Laboratory data

compound, source, unit cell volume
"Ba2CuClO2 (R-3m, hexagonal axes, Z = 3, diffraction)", measured, "449.9 Å³, or 24.99 Å³ per atom"
"PbMoO4 (wulfenite, I41/a, 24 atoms per cell)", measured, "354.5 Å³, or 14.77 Å³ per atom"
"EuNi12B6 (R-3m, hexagonal axes, 57 atoms per cell, diffraction)", measured, "585.2 Å³, or 10.27 Å³ per atom"
"GaHCl2 (C2/c, Z = 8, 143 K, diffraction)", measured, "731.1 Å³, or 22.85 Å³ per atom"
"Ba3Te4O11 (P-1, Z = 2, diffraction)", measured, "656.4 Å³, or 18.23 Å³ per atom"
"Sr2FeCuSeO3 (P4/nmm, 16 atoms per cell, 300 K, synchrotron powder X-ray diffraction)", measured, "247.6 Å³, or 15.48 Å³ per atom"
"NbNiP2 (Pnma, 16 atoms per cell)", measured, "220.5 Å³, or 13.78 Å³ per atom"
"HgI2 (I41/acd, 96 atoms per cell, 293 K, diffraction)", measured, "3823 Å³, or 39.82 Å³ per atom"
"C23H16 (P21, 78 atoms per cell, 100 K, diffraction)", measured, "756.4 Å³, or 9.70 Å³ per atom"
"CoC5O2N7H5 (P21/c, Z = 4, 293 K, diffraction)", measured, "837.4 Å³, or 10.47 Å³ per atom"
"MnAlF5 (Cmcm, 28 atoms per cell, diffraction)", measured, "336.8 Å³, or 12.03 Å³ per atom"
"ScBO3 (R-3c, hexagonal axes, Z = 6, powder, X-ray diffraction at ambient conditions)", measured, "299 Å³, or 9.97 Å³ per atom"
"Nd2CdNi2 (P4/mbm, 10 atoms per cell, diffraction)", measured, "213.3 Å³, or 21.33 Å³ per atom"
"BP (F-43m, Z = 4, single crystal, (100) face)", measured, "93.51 Å³, or 11.69 Å³ per atom"
"TiAu (Pm-3m, 2 atoms per cell, diffraction)", measured, "34.46 Å³, or 17.23 Å³ per atom"
"YCrO3 (orthorhombic perovskite, Pnma, 20 atoms per cell, 300 K, Pnma setting, neutron powder diffraction)", measured, "217.8 Å³, or 10.89 Å³ per atom"